Simulation summary

Task: estimate the LDA result for titanium (Pm$\bar{3}$n).
Answer: net magnetic moment 0.0 μB/atom

Q: What does GGA-PBEsol give for chromium(III) phosphide (I4$_1$md) (at the lattice parameters of VP)?
A: The net magnetic moment is 0.2 μB/atom.

Task: estimate the r²SCAN result for L12 Fe$_3$Ge.
Answer: net magnetic moment 1.9 μB/atom
Measurements on it find a net moment of 1.65 μB/atom (by magnetisation measurements).

Task: estimate the r²SCAN result for intermetallic U$_2$Co$_2$Al (P4/mbm).
Answer: net magnetic moment 0.6 μB/atom

Task: estimate the r2SCAN+U result for CsNpSbO6 (Imma).
Answer: net magnetic moment 0.0 μB/atom

Task: estimate the rVV10 result for 2H-VTe2 (P63/mmc).
Answer: net magnetic moment 0.3 μB/atom

Q: What does HSEsol give for In$_{31}$AsTe$_{32}$S$_{16}$ (Cm)?
A: The net magnetic moment is 0.0 μB/atom.

Task: estimate the r²SCAN result for intermetallic MnCo$_5$Al$_2$ (I4/mmm).
Answer: net magnetic moment 1.3 μB/atom

Q: What does r2SCAN+rVV10 give for potassium metaaluminate (Pbca)?
A: The net magnetic moment is 0.0 μB/atom.

Q: What does MS1 give for strontium nickel oxide (SrNi$_3$O$_4$) (P4/mmm)?
A: The net magnetic moment is 0.3 μB/atom.

Q: What does r²SCAN give for intermetallic CuAl$_8$ (I4/mmm)?
A: The net magnetic moment is 0.0 μB/atom.

Task: estimate the r2SCAN+U result for lithium strontium molybdenum oxide (Li$_3$Sr$_2$MoO$_6$) (C2/m).
Answer: net magnetic moment 0.0 μB/atom

Q: What does r²SCAN give for calcium cobalt silicide (Ca$_2$CoSi$_2$) (C2/m)?
A: The net magnetic moment is 0.0 μB/atom.

Q: What does MS0 give for the (10-11) surface of Ti2Pd2Sn (R-3m) (3.7 Å film)?
A: The net magnetic moment is 0.4 μB/atom.

Task: estimate the r²SCAN result for calcium ruthenium silicide (Ca$_3$Ru$_4$Si$_4$) (I4/mmm).
Answer: net magnetic moment 0.0 μB/atom

Task: estimate the r²SCAN result for intermetallic Sc$_8$MnAl$_2$ (Immm).
Answer: net magnetic moment 0.2 μB/atom

Q: What does r²SCAN give for FeRhIrPt (Pmmm)?
A: The net magnetic moment is 0.0 μB/atom.

Task: estimate the r2SCAN+rVV10 result for intermetallic InSn$_2$Bi (Pmmn).
Answer: net magnetic moment 0.0 μB/atom

Task: estimate the r2SCAN+rVV10 result for niobium vanadium selenide (NbVSe$_4$) (P2/m).
Answer: net magnetic moment 0.0 μB/atom

Task: estimate the GGA-PBEsol result for intermetallic FeRh$_4$AuGa$_2$ (P4/mmm) (under biaxial strain of -1.5% in the (001) plane).
Answer: net magnetic moment 0.5 μB/atom

Q: What does LDA give for intermetallic CrFe$_4$Rh (F$\bar{4}$3m) (+2.25% biaxial strain in (001), no Poisson relaxation) (remark: doubtful)?
A: The net magnetic moment is 0.9 μB/atom.

Q: What does r²SCAN give for Rb$_3$NpGe$_2$O$_8$ (C2/m)?
A: The net magnetic moment is 0.1 μB/atom.

Task: estimate the LAK result for FeB-type LaSi (Pnma) (remark: in its own antiferromagnetic order).
Answer: net magnetic moment 0.0 μB/atom

Q: What does r²SCAN give for intermetallic ZrTi$_2$Mn (P4/mmm)?
A: The net magnetic moment is 0.0 μB/atom.

Q: What does GGA-PBEsol give for lanthanum zinc silicide (LaZnSi$_3$) (I4mm)?
A: The net magnetic moment is 0.0 μB/atom.

Q: What does r2SCAN+rVV10 give for sodium gallium protactinium chloride (NaGaPaCl$_6$) (P$\bar{3}$1c)?
A: The net magnetic moment is 0.1 μB/atom.

Q: What does r²SCAN give for intermetallic Ti$_5$W$_3$In$_2$ (R$\bar{3}$m)?
A: The net magnetic moment is 0.0 μB/atom.

Q: What does HSE06 give for intermetallic MnInAl$_2$ (I4/mmm)?
A: The net magnetic moment is 1.0 μB/atom.

Q: What does r²SCAN give for barium cobalt phosphide (BaCoP) (P2$_1$/c)?
A: The net magnetic moment is 0.0 μB/atom.

Q: What does r²SCAN give for Heusler Co$_2$MnSn?
A: The net magnetic moment is 1.3 μB/atom.
In experiments on it, the saturation moment per atom is 1.25 μB (L2_1 Heusler, magnetic measurements).

Task: estimate the r²SCAN result for intermetallic OsGa$_2$ (I4/mmm).
Answer: net magnetic moment 0.0 μB/atom

Q: What does LDA give for scandium chromium oxide (ScCrO$_4$) (I4$_1$/amd) (AFM stacking of FM (001) layers)?
A: The net magnetic moment is 0.0 μB/atom.